Computed values

HfZr12Al3 (space group P4/mmm) by r²SCAN => N(EF) 0.97 per eV per atom
Ir2Cu3Al3 (space group P-62m) by optB88-vdW => calculated bandgap 0.00 eV
monazite-type CePO4 by RPBE => isotropic shear modulus 39.3 GPa, Young's modulus of a randomly oriented polycrystal 102 GPa, ν (polycrystalline) 0.301, elastic stiffness c11 203 GPa, elastic stiffness c12 67.2 GPa, elastic stiffness c13 66.9 GPa [lab value: shear modulus 58 GPa (polycrystal), Young's modulus 150 GPa (polycrystal)]
RhSi2O(PO4)3 (space group P321), at T = 600 K by r²SCAN => percentage ratio of third-order to harmonic forces under classical thermal sampling 18
CrPt6Sn (space group P4/mmm) by r²SCAN => unscreened Drude plasma energy 4.12 eV, minimum principal-axis bare plasma energy ħω_p,min 3.99 eV, lowest plasmon energy ħω_pl 23.71 eV, localized surface plasmon resonance quality factor −ε1/ε2 at 633 nm 0.07, solar energy absorption of an opaque layer 38 %, T_vis of a 10 nm film 16 %
Mo2W5 (space group R-3m) by EAM (force field) => softest optical mode frequency at q = 0 (negative if unstable) 139.6 cm⁻¹
MnRhTeO6 (space group P-31c) by r2SCAN+U => unscreened plasma frequency 1.16 eV, Fermi-surface rms average of vF 1.39 ×10⁵ m/s, resistivity–mean free path product (ρλ) 54.8 ×10⁻¹⁶ Ω m², lowest plasma frequency ωp 1.13 eV, highest plasma frequency ωp in any direction 1.21 eV, resistivity × MFP along the best axis 48.6 ×10⁻¹⁶ Ω m²
LaMgInSn (space group Pmmm) by r²SCAN => Vzz(La) -2.99 ×10²¹ V/m², (Vxx − Vyy)/Vzz at the La site 0.60, absolute value of eQV_zz/h at the lanthanum nucleus 14.9 MHz, highest La NQR frequency 3.07 MHz, Vzz(Mg) 0.53 ×10²¹ V/m², (Vxx − Vyy)/Vzz at the Mg site 0.63